Calculated properties

crystal  symmetry  case  method  result  observed
YMg2  Pnma  -  DFT-r2SCAN  intraband plasma frequency 3.06 eV; √⟨v_F²⟩ 3.70 ×10⁵ m/s; electrical resistivity times electron MFP 21.3 ×10⁻¹⁶ Ω m²; minimum unscreened plasma frequency 3.03 eV; largest principal value of ωp 3.11 eV; resistivity scaling figure of merit ρλ for the best axis 19.7 ×10⁻¹⁶ Ω m²  -
MnPd5Sn3  P63/mcm  -  DFT-r2SCAN  manganese 3d density of states at the Fermi energy per eV per manganese atom 0.21; palladium 4d density of states at the Fermi energy per eV per palladium atom 0.19; tin 5s density of states at the Fermi energy per eV per tin atom 0.048; tin 5p density of states at the Fermi energy per eV per tin atom 0.31  -
Cu3Ag3Al2  Pmm2  (1+1) SL  SevenNet-l3i5 (machine-learned potential)  compression modulus 111 GPa  -
Co2NiPd6  Fmmm  -  r2SCAN+SOC  MAE density 1.12 MJ/m³; MCA energy 0.29 meV per magnetic atom; μ₀H_K 4.2 T; hardness parameter κ 1.76; theoretical limit of the magnetic energy product (BH)_max 90 kJ/m³; spin magnetization 0.67 T  -
Ca4Bi2Te  I-42d  -  r2SCAN and r2SCAN+rVV10  highest polar LO phonon frequency 200 cm^-1  -
Ca6NiN5  P6_3/mcm  -  DFT-r2SCAN  3d-projected electron count per Ni site in the occupied bands 8.3; barycentre of the filled part of the Ni 3d band referenced to the valence band edge Ev -2.82 eV; 2p-projected electron count per N site in the occupied bands 4.7; barycentre of the filled part of the N 2p band referenced to the valence band edge Ev -1.91 eV  -
Hf6In3C4  P-6m2  -  DFT-r2SCAN  formation energy from the elements -0.9 eV/atom  -
CsRb2KBr4  P2/m  -  r2SCAN+rVV10  K NQCC (absolute value) 0.449 MHz; highest pure quadrupole resonance frequency of potassium 0.229 MHz  -
orthorhombic MgSiN2  Pna2_1  -  derived from AMSET without the carriers' screening of phonons (r2SCAN's bands fitted to HSE06's, with spin-orbit coupling), and from the phonons' Boltzmann equation (r2SCAN)  ZT_max (n-type, T = 600 K, κph scaled from 300 K) 0.0057  -
SiO2  Pna2_1  -  DFT-HSE06  theoretical direct band gap 7.62 eV; theoretical band gap in the presence of spin-orbit coupling 7.62 eV  SiO2 (P42/mnm): optical gap 8.75 eV (single crystal, 290 K, optical absorption threshold); SiO2 (quartz, P3121): band gap 9.0 eV (approximate)
MgAl2  Fd-3m  -  DFT-r2SCAN  compression modulus 69 GPa  -
La6ScMg5  Cmmm  -  DFT-r2SCAN  modulus of rigidity 19.9 GPa; modulus of elasticity in tension 50.1 GPa; Poisson's ratio 0.26; ρ 4.39 g/cm3; bulk modulus (K) 34.3 GPa; universal elastic anisotropy index 2.8  -
Y5SnSi2  I4/mcm  119Sn Mössbauer effect  DFT-r2SCAN  isomer shift at Sn nuclei (CaSnO3 or SnO2 standard) 1.69 mm/s  -
LaPaPt2Ge2  P-3m1  -  DFT-r2SCAN  lanthanum 5d density of states at the Fermi energy per eV per lanthanum atom 0.34; lanthanum 4f density of states at the Fermi energy per eV per lanthanum atom 0.034; protactinium 6d density of states at the Fermi energy per eV per protactinium atom 0.51; protactinium 5f density of states at the Fermi energy per eV per protactinium atom 0.65; platinum 5d density of states at the Fermi energy per eV per platinum atom 0.065; germanium 4s density of states at the Fermi energy per eV per germanium atom 0.004  -
RhSn2  Fm-3m  -  DFT-HSE06  formation energy from the elements -0.5 eV/atom  -
SrAlO(BO3)  Pccn  -  r2SCAN+SOC  spin splitting of the valence band 0.00 meV; linear spin-splitting coefficient for holes 0.00 eV Å; spin-splitting energy ΔE (CB) 0.00 meV; linear spin-splitting coefficient of the conduction band 0.00 eV Å  -
Br2O5  P2_1/c  -  the RPA on formation and cohesion (on r2SCAN's orbitals)  RPA formation energy 0.37 eV/atom; RPA atomization energy per atom 1.72 eV/atom  -
AlIn3O6  R3  -  DFT-PBEsol  static dielectric constant ε0 13  -
Sc2GaTe  Cmcm  -  DFT-r2SCAN  scandium 3d density of states at the Fermi energy per eV per scandium atom 1.12; gallium 4s density of states at the Fermi energy per eV per gallium atom 0.016; gallium 4p density of states at the Fermi energy per eV per gallium atom 0.26; tellurium 5s density of states at the Fermi energy per eV per tellurium atom 0.004; tellurium 5p density of states at the Fermi energy per eV per tellurium atom 0.076  -
NbV2Se6  C2/m  -  r2SCAN+rVV10  4d-projected electron count per Nb site in the occupied bands 4.0; 3d-projected electron count per V site in the occupied bands 3.8; band center ε_3d − EF of occupied V states -2.18 eV; 4p-projected electron count per Se site in the occupied bands 4.4; band center ε_4p − EF of occupied Se states -3.13 eV  -
Zr3Co(001) surface  Cmcm  -  DFT-r2SCAN  surface energy per unit area 1.8 J m⁻²  -
BaSr4Au2O8  I4/mmm  vacancy on the Au sublattice (VAu), at the allowed chemical potentials that minimize its formation energy  r2SCAN with HSE06 band edges  energy of formation for net charge -3 with the electron chemical potential at the VBM 9.53 eV  -
ZnAlAsSe  R3m  As on the Se site (AsSe), at the allowed chemical potentials that minimize its formation energy  r2SCAN with HSE06 band edges  energy of formation for net charge 0 with the electron chemical potential at the VBM 0.98 eV; energy of formation for net charge -1 with the electron chemical potential at the VBM 1.21 eV  -
AlVMoO7  Pnma  -  DFT-r2SCAN  effective mass of electrons 5.00 m0  -